First-principles data

compound  space group  case  functional  remark  result  measured
Ni2B  No. 140  P = 3 GPa  r2SCAN meta-GGA  -  lowest optical phonon at the zone centre (negative if imaginary) 164.8 cm⁻¹  -
Sr3RhIn3Sn2  No. 189  -  r2SCAN meta-GGA  -  field gradient Vzz (Sr) -1.93 ×10²¹ V/m²; field gradient's asymmetry (Sr) 0.65; quadrupole coupling size (Sr) 14.2 MHz; highest NQR line (Sr) 2.29 MHz; field gradient Vzz (Rh) -3.75 ×10²¹ V/m²; field gradient's asymmetry (Rh) 0.00  -
Ba5Pd2Ag  No. 140  -  r2SCAN meta-GGA  -  width of hyperbolic range 0.00 eV; mean interband ε2 from 800 to 2500 nm 30  -
NaIF6  No. 166  -  r2SCAN meta-GGA  -  density 3.252 g/cm³; mean distance to the nearest neighbour 2.123 Å; lattice constant a 5.474 Å; lattice constant c 15.58 Å; mean distance from the Na site to its 12 nearest neighbours 3.075 Å  -
Mg2Cu6As5  I4/mmm  -  r2SCAN meta-GGA  -  colour CIELAB (L*) 73; colour CIELAB (a*) 3; colour CIELAB (b*) 3; colour CIELAB (C*) 4  -
SrZr2F11  No. 72  -  r2SCAN meta-GGA  has imaginary modes  most imaginary phonon frequency -67 cm-1  -
CoN(331) slab  No. 216  terminated by a half layer of N over a half layer of Co and N  r2SCAN meta-GGA  -  work function 5.29 eV  -
NbN(100) (Fm-3m)/Bi12GeO20(100) (I23)  -  -  r2SCAN+rVV10  this method failed a lab check: work of separation  work of separation 1.93 J/m²  -
Ca3Pt9SiB2  No. 164  -  r2SCAN meta-GGA  -  mean interband ε2 from 800 to 2500 nm 25  -
Os  No. 194  -  PBEsol+SOC  -  resistivity at 300 K 7.7 μΩ cm  resistivity = 9.09 μΩ cm (273 K)
Pb3(SeO3)2Cl2  No. 15  -  HSE06 hybrid DFT  -  calculated least direct gap 4.10 eV; calculated band gap with spin-orbit coupling 3.74 eV; calculated least direct gap with spin-orbit coupling 3.74 eV  -
NaMgBO3  No. 15  -  AMSET without the carriers' screening of phonons (r2SCAN's bands fitted to HSE06's, with spin-orbit coupling)  -  share of polar phonons in the pure crystal's scattering of holes at 900 K 99 %; ratio of the best axis's peak power factor with holes at 900 K by AMSET to the worst axis's at that doping 17.7; peak power factor with holes at 900 K by AMSET along the best axis 3.8 μW/(cm K²); conductivity with 10¹⁹ holes per cm³ at 900 K by AMSET 1 S/cm; mobility with 10¹⁹ holes per cm³ at 900 K by AMSET 1 cm²/(V s)  -
Zr3AlC  Pm-3m  +0.5% biaxial strain in the (001) plane  r2SCAN meta-GGA  -  density of states within about 0.2 eV of the Fermi level 0.429 states/eV per atom; energy relative to the unstrained cell 0.922 meV/atom; mean in-plane stress, positive in tension 1.583 GPa  -
Ba2Pt4CuIn3  No. 115  -  r2SCAN meta-GGA  -  plasma frequency 4.18 eV; rms Fermi velocity 5.69 ×10⁵ m/s; resistivity times mean free path 17.0 ×10⁻¹⁶ Ω m²; lowest plasma frequency 2.86 eV; highest plasma frequency 4.71 eV; resistivity times mean free path along best axis 13.7 ×10⁻¹⁶ Ω m²  -
ScAlO3  No. 11  -  r2SCAN meta-GGA  -  electronic permittivity 3.32; ionic permittivity 6.44; refractive index 1.82; birefringence 0.109; reflectance below the gap 0.085; electronic polarisability 6.16 Å³ per formula unit  -
LaY3Sc4O12  No. 6  -  r2SCAN meta-GGA  -  largest longitudinal e 0.48 C/m²; largest longitudinal d 2.2 pC/N; largest shear d 4.3 pC/N; size of hydrostatic d 1.1 pC/N; largest longitudinal g 8.4 mV m/N; largest thickness coupling k2 0.3 %  -
TaTe2Cl6  No. 2  -  r2SCAN+rVV10 shifted to the HSE06 gap  -  refractive index at long wavelengths 2.57; electronic permittivity 6.61; refractive index at 589 nm 1.83; birefringence at long wavelengths 0.638; birefringence at 589 nm 1.548; onset of direct absorption at 1 per μm 1.27 eV  -
Ga4SnSb2Se  No. 121  -  r2SCAN+rVV10  -  lattice thermal conductivity in its best direction at 300 K by the Boltzmann equation in r2SCAN 11.65 W/(m K)  -
Ca3GeN3  No. 148  -  r2SCAN shifted to the HSE06 gap  -  calculated onset above band gap 0.42 eV; onset of direct absorption at 10 per μm 2.06 eV  -
Ca2AuSb  No. 225  Ca monovacancy  r2SCAN+rVV10 with HSE06 band edges  -  transition level above valence band (0/-1) 0.00 eV; transition level below conduction band (0/-1) 0.36 eV; transition level above valence band (-1/-2) 0.00 eV; transition level below conduction band (-1/-2) 0.35 eV  -
SrP3N6H  No. 14  -  r2SCAN meta-GGA  -  energy above hull 0.0 meV/atom; cohesive energy 4.80 eV/atom; density 3.43 g/cm³  -
CsMoO2(PO4)  No. 70  -  r2SCAN meta-GGA  -  volume 15.8 Å³ per atom  volume = 15.39 Å³/atom (diffraction)
Ag3Ga2P3  No. 36  -  r2SCAN+rVV10  -  formation energy -0.04 eV per atom  -
CaC4O4  No. 141  -  r2SCAN meta-GGA  -  strongest infrared line 1590 cm-1; strongest infrared line's intensity 2374 km/mol; total infrared intensity 5535 km/mol; highest polar longitudinal frequency 1655 cm-1  -
TiRhAg2  No. 139  P = 4.5 GPa  DFT (PBEsol)  -  lowest optical phonon at the zone centre (negative if imaginary) 99.68 cm⁻¹  -
Ti5Fe4Co  No. 123  -  r2SCAN meta-GGA  -  nearest neighbours (Ti–Fe) 2.55 Å; nearest neighbours (Ti–Co) 2.59 Å  -
BaLaCoO4  Cm  -  r2SCAN+U  -  width of hyperbolic range 0.47 eV; mean interband ε2 from 800 to 2500 nm 3.4  -
Sr2Ag4AuZn3  No. 115  -  r2SCAN meta-GGA  -  width of hyperbolic range 0.00 eV; mean interband ε2 from 800 to 2500 nm 33  -
Cs3BaCu4(SO4)8  P1  -  r2SCAN+U  -  shear modulus 22 GPa; Young's modulus 55 GPa  -
bilayer with HgI2 on top of WS2  -  -  r2SCAN+rVV10 with HSE06 band edges  -  electron barrier from the lower sheet into the upper -0.0771 eV  -
Ta2NbP  No. 63  -  r2SCAN meta-GGA  -  mean Bader basin volume (Ta) 16.4 Å³; mean Bader basin volume (Nb) 15.8 Å³; mean Bader basin volume (P) 17.1 Å³  -
HfNbCoSi2  C2/m  (20-1) surface, ending in Hf over NbSi  r2SCAN meta-GGA  -  moment within spheres of topmost atoms (Co) 0.89 μB  -